Computed values

formula; symmetry; case; functional; calculated bandgap energy [eV]; experiment
SrCu2Te2; I4/mmm; +2.4% uniaxial strain along [100], other dimensions held; HSE06; 1.13; -
tetragonal NbK3O8; I-42m, #121; -; PBEsol; 2.79; -
In2Se3; P-3m1; -; DD-r2SCANH with spin-orbit coupling; 0.80; In2Se3 (alpha, 3R rhombohedral, R3m): band gap 1.42 eV (single crystal, UV-vis absorption)
monoclinic RuCa2O5; P21/c, #14; -; r2SCAN+rVV10; 1.24; -